Benchmark for corundum-type Ti2O3 (R-3c)

Cohesive energy: calculated: r2SCAN+rVV10 6.9 eV/atom; GGA-PBE 6.87 eV/atom; r2SCAN meta-GGA 6.74 eV/atom | experiment: 6.7 eV per atom (heat of atomization of crystalline solid); 6.641 eV per atom (heats of formation); 6.666 eV per atom
Heat capacity at 300 K: calculated: r2SCAN+rVV10, quasi-harmonic to first order, at constant pressure 97.5 J/(K mol Ti2O3); a learned potential, quasi-harmonic to first order, at constant pressure, without any electrons' part, on a structure that the potential relaxed and DFT didn't 93.5 J/(K mol Ti2O3) | experiment: 95.8 J/(mol K) (heat capacity, 298.15 K)
Lattice constant c: calculated: vdW-DF-cx 13.85 Å; GGA-PBEsol 13.88 Å; r2SCANh 13.55 Å; GGA-PBE 14.02 Å; vdW-DF3-opt2 13.88 Å; r2SCAN0 13.62 Å; r2SCAN+D3 13.71 Å; r2SCAN+rVV10 13.72 Å; r2SCAN meta-GGA 13.77 Å; MS2 13.72 Å; vdW-DF2 14.12 Å; DFT-LDA 13.76 Å; HSE06 hybrid DFT 13.54 Å; PBE0 13.53 Å | experiment: 13.68 Å; 13.659 Å (D5_1); 13.611 Å (corundum, 296 K); 13.636 Å (298 K)